Computed values

| formula | symmetry | system | theory | remark | result | expt. |
|---|---|---|---|---|---|---|
| orthorhombic Sr2RhIrGa4 | Amm2, #38 | - | DFT-r2SCAN | - | bulk modulus 64 GPa | - |
| double perovskite Cs2NaFeCl6 | Fm-3m | - | r2SCAN+U+rVV10 | - | formation energy -1.8 eV per atom | - |
| monoclinic SrICl | P2_1/m, #11 | - | DFT-HSE06 | - | calculated least direct gap 5.39 eV; calculated band gap with spin-orbit coupling 5.06 eV; calculated least direct gap with spin-orbit coupling 5.07 eV | - |
| Pd13Te3 | Fd-3m | - | DFT-r2SCAN | - | electrons per atom (filled shells, Pd 4d) 9.4; band centre from the Fermi level (filled shells, Pd 4d) -2.64 eV; electrons per atom (filled shells, Te 5s) 1.7; band centre from the Fermi level (filled shells, Te 5s) -12.76 eV; electrons per atom (filled shells, Te 5p) 3.8; band centre from the Fermi level (filled shells, Te 5p) -5.46 eV | - |
| tetragonal SrY2Au2 | P4/mbm, #127 | - | DFT-r2SCAN | - | resistivity times mean free path along worst axis 23.3 ×10⁻¹⁶ Ω m² | - |
| RbK3H4 | Pm-3m | - | DFT-r2SCAN | - | electron density of states mass 1.2 m_e; effective density of conduction states at 300 K 3.2e+19 per cm³; distance to the next conduction band 0.00 eV; hole mass 1.8 m_e; hole density of states mass 3.5 m_e; effective density of valence states at 300 K 1.6e+20 per cm³ | - |
| monoclinic Ca9CdO10 | C2/m, #12 | cadmium-site vacancy | r2SCAN with HSE06 band edges | further charges may be stable | emission width at 300 K (electron capture at charge -1) 0.55 eV | - |
| antifluorite K2S | - | - | HSE06+D3 | - | formation energy -1.3 eV per atom | formation enthalpy = -1.403 eV/atom (298 K, fluorine bomb calorimetry) |
| tetragonal Ba2AgSc2Ge2VO12 | I4_1/acd, #142 | - | DFT-r2SCAN | - | calculated least direct gap 2.76 eV | - |
| monoclinic V3(PO4)4 | P2_1/c, #14 | - | r2SCAN+U shifted to the HSE06 gap | - | refractive index at long wavelengths 1.90; electronic permittivity 3.61; refractive index at 589 nm 1.99; birefringence at long wavelengths 0.087; birefringence at 589 nm 0.080; onset of direct absorption at 1 per μm 2.69 eV | - |
| Pnma CaZrO3(010) on P-6m2 WN(10-12) | - | - | r2SCAN+rVV10 | it rests on a soft mode; an idealized interface; this method failed its lab check | inverse interface capacitance with relaxed ions -0.4 m²/F; added equivalent oxide thickness with relaxed ions -0.1 Å | - |
| monoclinic Pd3Ag2Au6 | C2/m, #12 | - | DFT-r2SCAN | - | resistivity times mean free path along worst axis 17.8 ×10⁻¹⁶ Ω m² | - |
| rhombohedral Fe6IrSi | R-3m, #166 | - | WC | - | density of states within about 0.2 eV of the Fermi level 0.808 states/eV per atom; spin polarisation near the Fermi level -26.34 %; largest spin moment on one atom 2.513 μB | - |
| monoclinic PbZrGeO5 | C2/c, #15 | - | DFT-r2SCAN | - | electrons per atom (filled shells, Ge 4s) 0.5; band centre from the valence band top (filled shells, Ge 4s) -7.33 eV; electrons per atom (filled shells, Ge 4p) 1.0; band centre from the valence band top (filled shells, Ge 4p) -4.43 eV; electrons per atom (filled shells, O 2p) 5.0; band centre from the valence band top (filled shells, O 2p) -2.62 eV | - |
| BaAg2F8 | I-4 | - | DFT-r2SCAN | - | mean phonon frequency (Ag) 195 cm-1; mean phonon frequency (Ba) 92 cm-1; mean phonon frequency (F) 282 cm-1 | - |
| IrNi2ZnB | P4/mmm | - | DFT-PBEsol | - | elastic constant C33 528.0 GPa; elastic constant C44 62.88 GPa; Poisson's ratio (Hill average) 0.316; longitudinal speed of sound in a polycrystal 5.494 km/s; transverse speed of sound in a polycrystal 2.851 km/s; elastic Debye temperature 420.4 K | - |
| cubic Ag3Sb4F24 | I-43d, #220 | - | DFT-HSE06 | - | calculated gap of one spin 4.82 eV | - |
| amorphous Sn52Ga40Zn8 oxide | - | - | r2SCAN with HSE06's shift | a learned potential made the glass | refractive index at 633 nm 2.033 | - |
| triclinic Ni2V3W(PO4)6 | P1, #1 | - | DFT-HSE06 | - | calculated band gap 2.2 eV | - |
| cubic BeCd3Te4 | P-43m, #215 | - | DFT (LDA) | doubtful: it includes the strain energy of another functional's geometry | formation energy -0.3 eV per atom | - |
| Sc2Co3Pt | R-3m | - | DFT-r2SCAN | - | site moments (Sc) -0.36 μB; site moments (Co) 1.65 μB | - |
| Mg3(BO3)2 | Pnnm | interstitial O | r2SCAN with HSE06 band edges | - | unpaired electrons (charge +1) 1; unpaired electrons (charge 0) 0.00; unpaired electrons (charge -2) 0.00 | - |
| orthorhombic TeO2 | Pmc2_1, #26 | - | r2SCAN+rVV10 shifted to the HSE06 gap | - | refractive index at 589 nm (along a) 2.31; refractive index at 589 nm (along b) 2.23; refractive index at 589 nm (along c) 2.16 | TeO2 (P41212): refractive index = 2.41 (along c); TeO2 (paratellurite, P41212): refractive index = 2.2597 (single crystal, at 632.8 nm, in the basal plane) |
| rhombohedral Ni5Pb | R32, #155 | - | DFT-PBEsol | - | volume 12 Å³ per atom | - |